Computed values

Zn4PdHf (No. 191)
functional: MACE-MPA-0 (machine-learned potential)
elastic constant C44: 32.98 GPa
Poisson's ratio (Hill average): 0.317
longitudinal speed of sound in a polycrystal: 4.224 km/s
transverse speed of sound in a polycrystal: 2.185 km/s
elastic Debye temperature: 291.2 K

K2BaPtO4 (I-4m2)
functional: MACE-MPA-0 (machine-learned potential)
elastic constant C44: 8.30 GPa
Poisson's ratio (Hill average): 0.320
longitudinal speed of sound in a polycrystal: 3.686 km/s
transverse speed of sound in a polycrystal: 1.896 km/s
elastic Debye temperature: 239.4 K

MgTi6S2 (No. 189)
functional: PET-OMat-S (machine-learned potential)
elastic constant C44: 60.08 GPa
Poisson's ratio (Hill average): 0.317
longitudinal speed of sound in a polycrystal: 6.422 km/s
transverse speed of sound in a polycrystal: 3.322 km/s
elastic Debye temperature: 441.5 K

Sn2Pd (No. 225)
functional: DFT (LDA)
elastic constant C44: 21.90 GPa
Poisson's ratio (Hill average): 0.391
longitudinal speed of sound in a polycrystal: 3.913 km/s
transverse speed of sound in a polycrystal: 1.654 km/s
elastic Debye temperature: 199.4 K
expt.: Sn2Pd (tetragonal, I41/acd): Debye temperature 172.2 K (calorimetric, low-temperature heat capacity)

MnHgSeTe (P3m1)
functional: PET-OMat-S (machine-learned potential)
remark: not the ground state
elastic constant C44: 10.80 GPa
Poisson's ratio (Hill average): 0.359
longitudinal speed of sound in a polycrystal: 2.964 km/s
transverse speed of sound in a polycrystal: 1.392 km/s
elastic Debye temperature: 148.4 K

Ga4CdP4Te (No. 160)
functional: PET-OMat-S+D3(BJ) (machine-learned potential)
elastic constant C44: 14.29 GPa
Poisson's ratio (Hill average): 0.330
longitudinal speed of sound in a polycrystal: 4.714 km/s
transverse speed of sound in a polycrystal: 2.375 km/s
elastic Debye temperature: 281.2 K

IrMn3Hf2 (No. 166)
functional: SevenNet-0 (machine-learned potential)
remark: not the ground state; doubtful: it relaxed to a cell whose proportions differ from the given one's by over 8%
elastic constant C44: 29.47 GPa
Poisson's ratio (Hill average): 0.393
longitudinal speed of sound in a polycrystal: 4.115 km/s
transverse speed of sound in a polycrystal: 1.727 km/s
elastic Debye temperature: 237.3 K

Al2Ru3Mo (No. 123)
functional: PET-OMAD-S (machine-learned potential)
elastic constant C44: 134.2 GPa
Poisson's ratio (Hill average): 0.296
longitudinal speed of sound in a polycrystal: 6.375 km/s
transverse speed of sound in a polycrystal: 3.433 km/s
elastic Debye temperature: 478.4 K